At the r2SCAN+U level, LaNi2O8Sr3 (space group #38) shows a B0 of 134 GPa.
At the PBEsol level, CoGePd3Si3 (space group #6) shows a near-Fermi-level density of states (DOS, window half-width ≈ 0.2 eV) of 0.270 states/eV per atom.
According to r2SCAN, GeLa2P3Pd4 (space group #115) has a first-neighbor distance r(Pd–P) of 2.40 Å, a first-neighbor distance r(Pd–Ge) of 2.49 Å and a first-neighbor distance r(La–P) of 3.24 Å.
According to LDA, dicobalt silicide (space group #225) has a near-Fermi-level density of states (DOS, window half-width ≈ 0.2 eV) of 1.490 states/eV per atom, a mean magnitude of the group velocity on the Fermi surface of 2.951 10⁵ m/s, a spin polarization P close to the Fermi level of -17.20 % and a max. atomic spin moment ms of 0.130 μ_B.
According to r2SCAN, GeNbZr (space group #129) has a 4p orbital population per Ge atom (occupied states) of 3.0 and a band center ε_4p − EF of occupied Ge states of -3.00 eV.
According to r2SCAN, germanium ditelluride (space group #122) has a hole Fröhlich mass of 0.34 m₀ and an electron effective mass in the Fröhlich model of 0.37 m₀.
According to r2SCAN, CoSiTa (space group #62) has a ħω_p of 1.48 eV, an rms Fermi velocity ⟨v_F²⟩^(1/2) of 2.23 ×10⁵ m/s, a ρ·λ of 55.0 ×10⁻¹⁶ Ω m², a min. plasma freq. of 1.18 eV, an ωp,max of 1.75 eV and a resistivity–mean free path product along the best axis of 41.2 ×10⁻¹⁶ Ω m².
At the r2SCAN level, Ga2MnO8Po (space group #65) shows a magnitude of the spin contribution to the manganese magnetic moment in the presence of SOC of 2.48 μ_B.
At the r2SCAN+rVV10 level, AuTe2Y (space group #8) shows an energy separation between the two highest valence bands of 0.23 eV.
At the r2SCAN, at 300 K with vibrations level, Al2FePa (space group #63) shows a r2SCAN volume at 300 K including vibrational effects of 17.34 Å³ per atom.
According to r2SCAN, Na2MnVSe4 (space group P2/m) has a magnetic moment at the Mn site of 3.99 μ_B and a magnetic moment at the V site of 1.95 μ_B.
According to r2SCAN, CaSn8Sr2 (space group #12) has a heat of formation of -0.36 eV per atom.
At the r2SCAN+U+rVV10 level, HgMnBr4 (space group R-3m) shows a hull distance of 15 meV atom⁻¹, a crystal density of 5.65 g/cc and a formation energy per atom including spin-orbit coupling of -0.879 eV per atom.
According to r2SCAN, the a-Al2O3/Ti3Pt interface (remark: a learned potential made the glass) has a work function of the separated electrode of 3.63 eV and a work of separation W_sep without relaxation of 3.52 J m⁻².
According to r2SCAN, NiRuTi4 (space group #123) has a Bader volume averaged over Ti sites of 12.4 Å3, a Bader volume averaged over Ni sites of 18.1 Å3 and a Bader volume averaged over Ru sites of 20.9 Å3.
According to r2SCAN, Cu2GePdSe4 (space group #121) has a main component Vzz of the EFG tensor at Cu of -0.86 ×10²¹ V/m², a Cu-site field-gradient asymmetry parameter of 0.00, a Cu quadrupolar coupling magnitude of 4.55 MHz, a max. NQR freq. (Cu) of 2.27 MHz, a main component Vzz of the EFG tensor at Ge of -0.94 ×10²¹ V/m² and a Ge-site field-gradient asymmetry parameter of 0.00.
According to r2SCAN, OZr2 (space group #162) has an interband ε2 at 3 eV of 15 and an interband ε2 at 5 eV of 8.5.
According to HSE06, β-cristobalite silicon dioxide (space group #122) (+1.5% biaxial strain in the (110) plane) (remark: without LO-TO splitting) has a highest-frequency Γ mode without LO–TO splitting of 1160 cm^-1. In the lab, unstrained SiO2 (P42/mnm) shows a highest zone-centre phonon of 966.2 cm⁻¹ (Raman).
According to HSE06, F9Hg2NiRb3 (space group #164) has a maximum magnitude of the atomic-sphere moment μ(Ni) of 1.75 μ_B.
According to r2SCAN, beta-AsLiO6U has a mean longitudinal optical phonon energy of 63 meV.
According to r2SCAN+rVV10, Co(CH4N2S)2(SCN)2 (space group #2) has a highest spin moment in any atom-centred sphere of 2.41 μ_B.
At the r2SCAN level, F6K3Na2Tl (space group #12) shows a me* (DOS) of 5.2 m₀, an effective density of states for electrons at T = 300 K of 3e+20 cm⁻³, an energy separation between the two lowest conduction bands of 0.91 eV, a hole eff. mass of 3.5 m₀, a hole DOS effective mass of 6.5 m₀ and a Nv at 300 K of 4.1e+20 cm⁻³.
At the r2SCAN+rVV10 level, C12H8N2O4S3 (space group #18) shows a 2p orbital population per N atom (occupied states) of 1.8, a mean energy of the filled nitrogen 2p states measured from the valence band edge of -8.05 eV, a 3p orbital population per S atom (occupied states) of 3.8 and a mean energy of the filled sulfur 3p states measured from the valence band edge of -2.85 eV.
According to r2SCAN, Hf4C3O (space group Cmmm) (remark: the crystal is unstable) has an energy released on reaction with solid magnesium of 0.80 eV per Mg atom.
According to r2SCAN, a self-trapped electron in Bi6HfO16P2 (space group #5) (remark: no self-trapped carrier was found) has a self-trapping energy EST of 0.00 eV.
According to r2SCAN, the (100) surface plane of RhZr (space group #62) (top layer Rh, then Zr) has an average surface stress (fxx + fyy)/2 (positive in tension) of 2.0 N/m.
According to r2SCAN, LaO4Y (space group #8) has a Kurtz–Perry effective second-harmonic generation coefficient dKP of 3.44 pm/V, a max. d_SHG (all polarizations parallel) of 8.12 pm/V and a Miller's ratio of 0.123 pm/V.
According to SevenNet-0 (machine-learned potential), Co5W (space group #65) has a heat of formation of -0.10 eV per atom.
According to r2SCAN, H6SrTi2 (space group #2) has a heat of formation of -0.53 eV per atom.
According to HSE06, ordered K0.5Li0.5HgF4 (space group #2) has a calculated lowest direct bandgap of 2.30 eV and a calculated Eg (with SOC) of 2.27 eV.
According to r2SCAN+rVV10, Ba3Au4Sb2 (space group C2/m) has a calculated Eg (with SOC) of 0.00 eV.
At the r2SCAN level, Mg2PdPt9 (space group #123) (remark: metallic, and in good metals electrons carry most of the heat) shows a Pugh's ratio B/G of 2.65, a longitudinal sound velocity of 4.37 km/s, a transverse sound velocity of 2.19 km/s, a mean sound speed of 2.45 km/s, a θ_Debye of 295 K and a lower limit of lattice thermal conductivity of 0.79 W/m-K.